When B5P3NSb [R3m] is calculated with AM05, the DOS near E_F (about ±0.2 eV) is 0.078 states/eV per atom.
We ran DFT-PBEsol on ordered Mo₀.₁₂₅W₀.₈₇₅ [P4/mmm] and found that its volume is 15.7 Å³/atom.
When Co₄Pt [I4/m] is calculated with DFT-r2SCAN, the K_0 is 206 GPa.
We ran r2SCAN+rVV10 on Cs2MgU2S6 [C2/m] and found that its uranium 6d density of states at the Fermi energy per eV per uranium atom is 0.049, its uranium 5f density of states at the Fermi energy per eV per uranium atom is 0.90 and its sulfur 3p density of states at the Fermi energy per eV per sulfur atom is 0.034.
When holes in HfVO₄F [C2/m] is calculated with HSE06 with spin–orbit coupling (remark: The holes are so heavy that they may hop rather than move in bands, which the calculation assumes), the Seebeck coefficient at 600 K and a carrier concentration of 1e+18 cm⁻³ is 805 μV K⁻¹, the Seebeck coefficient at 600 K and a carrier concentration of 1e+19 cm⁻³ is 607 μV K⁻¹, the Seebeck coefficient at 600 K and a carrier concentration of 1e+20 cm⁻³ is 408 μV K⁻¹ and the Seebeck coefficient at 600 K and a carrier concentration of 1e+21 cm⁻³ is 204 μV K⁻¹.
When indium nitride (InN) [P6̄m2] is calculated with DFT-PBEsol (remark: doubtful: the cell is unstable against strain in DFT), the elastic stiffness constant C11 is 284.8 GPa, the elastic stiffness constant C12 is 103.2 GPa, the elastic stiffness constant C13 is 36.07 GPa, the elastic stiffness constant C33 is 495.2 GPa and the elastic stiffness constant C44 is -34.18 GPa.
When GaN covered by Al₀.₆Y₀.₄O₁.₅ is calculated with r2SCAN with hybrid band edges (remark: a learned potential made the glass), the band offset VBM(semiconductor) − VBM(insulator) is 1.436 eV.
We ran DFT-PBEsol on scandium monocarbide (ScC) [P6̄m2] and found that its magnetic moment per atom is 0.00 μB/atom.
We ran DFT-r2SCAN on NaNbO₂ [P6̄m2] and found that its electron effective mass is 0.99 mₑ.
We ran DFT-r2SCAN on Li₃Sc₂PuS₆ [C2/m] and found that its b-axis electron effective mass is 4.2 mₑ and its electron effective mass perpendicular to the bc plane is 33 mₑ.
We ran r2SCAN+rVV10 on Cr₂Te₂BrCl [Pmm2] and found that its magnitude of the spin contribution to the chromium magnetic moment in the presence of SOC is 3.03 Bohr magnetons, its magnitude of the spin contribution to the tellurium magnetic moment in the presence of SOC is 0.20 Bohr magnetons and its total spin moment M_spin with spin–orbit coupling (SOC) is 6.18 μB per formula unit.
When a substitutional Pd impurity at the Ge site (Pd_Ge) in germanium nitride (Ge₃N₄) [P31c] is calculated with the study of a defect (r2SCAN, along one configuration coordinate), the FWHM of the defect emission band at room temperature is 0.54 eV and the defect Huang-Rhys factor S is 10.9.
We ran DFT-r2SCAN on Co(IO3)2 [P21] and found that its formation energy per atom is -0.52 eV atom⁻¹. As measured, Co(IO3)2 (phase not stated) has a formation enthalpy of -520.2 kJ/mol, or -0.5991 eV/atom (298.15 K).
When Ge₂₇As₂₀Te₅₃ glass is calculated with r2SCAN+rVV10 (remark: a learned potential made the glass), the harmonic lattice specific heat C_V at 100 K is 0.186 J g⁻¹ K⁻¹, the harmonic lattice specific heat C_V at 150 K is 0.213 J g⁻¹ K⁻¹, the harmonic lattice specific heat C_V at 200 K is 0.225 J g⁻¹ K⁻¹, the harmonic lattice specific heat C_V at 250 K is 0.232 J g⁻¹ K⁻¹, the harmonic lattice specific heat C_V at room temperature is 0.235 J g⁻¹ K⁻¹ and the harmonic lattice specific heat C_V at 400 K is 0.239 J g⁻¹ K⁻¹.
We ran DFT-r2SCAN on popovite (Cu₅O₂(AsO₄)₂) and found that its hole effective mass m_h* at 24° from [001] is 2.7 mₑ and its m* of holes at 48° from the a-axis is 4.7 mₑ.
We ran r2SCAN+U on FrZnCrF₆ [Imma] and found that its volume is 15.6 Å³/atom.
When a substitutional Co impurity at the Hf site (Co_Hf) in Er₂HfS₅ [Pnma] (in the growth limit that most favours this defect) is calculated with r2SCAN with HSE06 band edges, the energy of defect formation with the Fermi level at the gap centre is 1.50 eV.
We ran r2SCAN+rVV10 on MnGeS₄ [C2/m] and found that its K/G is 1.51, its v_l is 4.51 km/s, its transverse wave speed c_T is 2.67 km/s, its average acoustic velocity is 2.96 km/s, its θ_D is 329 K and its minimum lattice thermal conductivity κ_min is 0.77 W/(m K).
When LiSi₂Sb₃ [Imm2] is calculated with r2SCAN-L, the volume is 27.9 Å³/atom.
We ran MACE-MPA-0 (machine-learned potential) on CrCo₂ [Pnma] and found that its K_0 is 240 GPa.
We ran DFT-r2SCAN on Ca3BN3 [P63/m] and found that its size of the B NMR quadrupolar coupling C_Q is 2.30 MHz, its B NQR frequency ν_NQR (highest line) is 1.15 MHz, its V_zz at the N nucleus is -3.55 ×10²¹ V/m², its EFG asymmetry (N) is 0.45, its size of the N NMR quadrupolar coupling C_Q is 1.76 MHz and its N NQR frequency ν_NQR (highest line) is 1.51 MHz.
We ran DFT-r2SCAN on Ni5Zn4 [I4/mmm] and found that its magnetic moment per atom is 0.07 μB/atom.
When cesium iodate (CsIO₃) [Pmn2₁] is calculated with DFT-HSE06, the calculated largest gap near E_F is 4.475 eV and the calculated ε(lowest unoccupied) − ε(highest occupied) is 4.475 eV. When CsIO3 (R3m) is measured, the band gap is 4.2 eV (powder).
When the (100) facet of Er₂Fe₂Si₂C [C2/m] (a half layer of C termination above Er) is calculated with DFT-r2SCAN, the outward relaxation of surface C atoms relative to the slab center is -0.34 angstrom.
When ScAuF4 [P4/mmm] is calculated with DFT-r2SCAN, the D_calc is 6.786 g/cm^3, the average nearest-neighbor distance ⟨d_NN⟩ is 2.216 angstrom, the lattice constant a is 3.562 angstrom, the c-axis lattice parameter is 6.130 angstrom and the mean Au-site bond distance (CN = 8) is 2.586 angstrom.
When CaBi2Ta2O9 [Cmc21] is calculated with DFT-r2SCAN (remark: signs depend on the cell's orientation), the ionic contribution to the Pockels coefficient r33 is 10.6 pm/V, the ionic contribution to the Pockels coefficient r23 is 10.8 pm/V, the ionic contribution to the Pockels coefficient r42 is 9.93 pm/V, the ionic contribution to the Pockels coefficient r51 is -2.70 pm/V and the ionic contribution to the Pockels coefficient r13 is 1.29 pm/V.
We ran DFT-r2SCAN on Cu₂ZnGeTeS₃ [Cm] (remark: signs depend on the cell's orientation) and found that its e31 component of the piezoelectric stress tensor is -0.02 C/m², its e32 component of the piezoelectric stress tensor is 0.04 C/m², its e33 component of the piezoelectric stress tensor is 0.08 C/m² and its e35 component of the piezoelectric stress tensor is 0.01 C/m².
When Ac₄AsS₃ [R3̄m] is calculated with r2SCAN, for the best-conducting or the mean polarisation, the ħω_p of the lowest plasmon (most conductive polarisation or polarisation average) is 2.06 eV.
When Y(SeO3)F [P21/m] is calculated with DFT-r2SCAN (remark: elastically unstable), the second-order elastic constant C44 is 15.9 GPa, the second-order elastic constant C55 is 10.8 GPa, the second-order elastic constant C66 is 5.7 GPa, the second-order elastic constant C15 is 1.7 GPa, the second-order elastic constant C25 is -6.9 GPa and the second-order elastic constant C35 is -24.7 GPa.
We ran DFT-r2SCAN on CeAu₄Cd₂ [I4/mmm] and found that its calculated band-gap energy is 0.00 eV.
When InSn₂Sb₃ [I4/mmm] is calculated with DFT-HSE06, the calculated E_g^SOC is 0.00 eV.
We ran r2SCAN+rVV10 on Cs₂NaErCl₆ [Fm3̄m] (remark: 4f levels left out) and found that its calculated band-gap energy is 5.82 eV.